DFT results

monoclinic KAlSb (C2/m) was studied in HSE06, where its mean atomic volume equals 33.1 Å³ per atom.
Within r2SCAN+rVV10, 2H-MoSe2 (P6_3/mmc) is found to have a mean atomic volume of 20.9 Å³ per atom.
rhombohedral Ba2MnGa2O6 (R-3m) was studied in PBEsol, where its mean atomic volume equals 14.3 Å³ per atom.
hexagonal GeCu (P6_3/mmc) was studied in TM, where its mean atomic volume equals 14.8 Å³ per atom.
Within r²SCAN, tetragonal Ca4Rh (I4_1/amd) is found to have a mean atomic volume of 34.0 Å³ per atom.
Within r²SCAN, rhombohedral KAlS2 (R-3m) is found to have a mean atomic volume of 20.4 Å³ per atom.
rhombohedral Ta3V3FeIr (R3) was studied in HSE06, where its mean atomic volume equals 14.6 Å³ per atom.
Within PBEsol, monoclinic Ni2AgCu5 (C2/m) (+1% [001] uniaxial strain) is found to have a mean atomic volume of 11.8 Å³ per atom.
tetragonal AgInGeSe4 (I-4) was studied in AM05, where its mean atomic volume equals 26.2 Å³ per atom.
triclinic Na2LiMnBr6 (P1) was studied in r2SCAN+U+rVV10, where its mean atomic volume equals 26.2 Å³ per atom.
Within r²SCAN, trigonal BaLaPuO6 (P-31c) is found to have a mean atomic volume of 18.3 Å³ per atom.
Within r2SCAN+U, monoclinic Y2Cu2O5 (C2/m) is found to have a mean atomic volume of 12.2 Å³ per atom. In the lab, Y2Cu2O5 (Pna21) shows a volume of 13.05 Å³/atom (diffraction).
tetragonal Zn5Al4 (I4/mmm) was studied in r²SCAN, where its mean atomic volume equals 15.2 Å³ per atom.
orthorhombic Pd2In (Pnma) was studied in r²SCAN, where its mean atomic volume equals 16.5 Å³ per atom.
Within r²SCAN, tetragonal Sc4HfAl5 (P4/mmm) is found to have a mean atomic volume of 19.2 Å³ per atom.
Within r2SCANh, orthorhombic Pb2TiO4 (Pnma) is found to have a mean atomic volume of 17.7 Å³ per atom.
monoclinic C20H8Cl4N2 (P2_1/c) was studied in r2SCAN+D3(BJ), where its mean atomic volume equals 11.6 Å³ per atom. In the lab, it shows a volume of 11.88 Å³/atom (150 K, diffraction).
Within PET-MAD-S 1.6+D3(BJ) (machine-learned potential), CdHg4Se5 (I-4) (-1.5% biaxial strain in the (001) plane) is found to have a mean atomic volume of 28.9 Å³ per atom.
rhombohedral Sc2Ni3Zn2 (R-3m) was studied in r²SCAN, where its mean atomic volume equals 14.7 Å³ per atom.
Within r²SCAN, monoclinic YAuRu2O6 (Cm) is found to have a mean atomic volume of 12.8 Å³ per atom.
hexagonal Y3Mg3Ag2Au (P-62m) was studied in r²SCAN, where its mean atomic volume equals 23.2 Å³ per atom.
Within r2SCAN+U, monoclinic Ca4TiO5 (C2/m) is found to have a mean atomic volume of 13.9 Å³ per atom.
MnNi5Cu2 (I4/mmm) (at 4 GPa) was studied in PBEsol, where its mean atomic volume equals 10.6 Å³ per atom.
Within r²SCAN, beta-SrCN2 (R-3m) is found to have a mean atomic volume of 17.2 Å³ per atom. When SrCN2 (R-3m) is measured, the volume is 17.12 Å³/atom (293 K, diffraction).
Nd4AsTe3 (Cmmm) was studied in PBEsol, where its mean atomic volume equals 29.8 Å³ per atom.
hexagonal CaFe6Ge6 (P6/mmm) was studied in r²SCAN, where its mean atomic volume equals 14.3 Å³ per atom.
monoclinic Ca5P8 (C2/m) (biaxial ε_∥ = -1%, (001) plane) was studied in SevenNet-0 (machine-learned potential), where its mean atomic volume equals 22.4 Å³ per atom.
Mg3CoPd2In3 (P-62m) was studied in r²SCAN, where its mean atomic volume equals 18.1 Å³ per atom.
A random alloy of Gd0.5Ho0.5TaO4 (P2/c) was studied in r²SCAN, where its mean atomic volume equals 12.3 Å³ per atom.
tetragonal Bi2CoO6 (P4_2/mnm) was studied in r2SCAN+U, where its mean atomic volume equals 12.7 Å³ per atom.
Within r²SCAN, Fe3Al (I4/mmm) is found to have a mean atomic volume of 12.1 Å³ per atom.
Within r2SCAN+D4, GaBAsSb (P3m1) is found to have a mean atomic volume of 20.5 Å³ per atom.